{"formula": "Sc (α, P63/mmc, 2 atoms per cell)", "source": "measured", "volume of the conventional unit cell": "50 Å³, or 25.00 Å³ per atom"}
{"formula": "B13C2 (rhombohedral, R-3m, Z = 3, hexagonal axes)", "source": "measured", "volume of the conventional unit cell": "339.4 Å³, or 7.54 Å³ per atom"}
{"formula": "HfB (NaCl type (B1), Fm-3m, 8 atoms per cell, phase has wide homogeneity range, X-ray diffraction)", "source": "measured", "volume of the conventional unit cell": "98.61 Å³, or 12.33 Å³ per atom"}
{"formula": "UBe13 (Fm-3c, 112 atoms per cell, powder, 298 K, annealed 5 days at 950 C, X-ray diffraction)", "source": "measured", "volume of the conventional unit cell": "1078 Å³, or 9.62 Å³ per atom"}
{"formula": "CuH (wurtzite (B4), P63mc, 4 atoms per cell)", "source": "measured", "volume of the conventional unit cell": "33.65 Å³, or 8.41 Å³ per atom"}
{"formula": "Li2ZrF6 (P-31m, 9 atoms per cell)", "source": "measured", "volume of the conventional unit cell": "100.1 Å³, or 11.12 Å³ per atom"}
{"formula": "Li6CoCl8 (Fm-3m, 60 atoms per cell, powder, diffraction)", "source": "measured", "volume of the conventional unit cell": "1080 Å³, or 17.99 Å³ per atom"}
{"formula": "Sr3Ti2O5F4 (I4/mmm, Z = 2, X-ray and neutron powder diffraction)", "source": "measured", "volume of the conventional unit cell": "356.6 Å³, or 12.73 Å³ per atom"}
{"formula": "V (Im-3m, 2 atoms per cell, diffraction)", "source": "measured", "volume of the conventional unit cell": "27.64 Å³, or 13.82 Å³ per atom"}
{"formula": "C7H10ClN2O2 (P-1, 44 atoms per cell, 294 K, diffraction)", "source": "measured", "volume of the conventional unit cell": "456.7 Å³, or 10.38 Å³ per atom"}
{"formula": "CuH15C6N2Cl3O (Pnma, Z = 4, 298 K, diffraction)", "source": "measured", "volume of the conventional unit cell": "1109 Å³, or 9.90 Å³ per atom"}
{"formula": "TlSbS2 (P-1, 16 atoms per cell, diffraction)", "source": "measured", "volume of the conventional unit cell": "426.6 Å³, or 26.66 Å³ per atom"}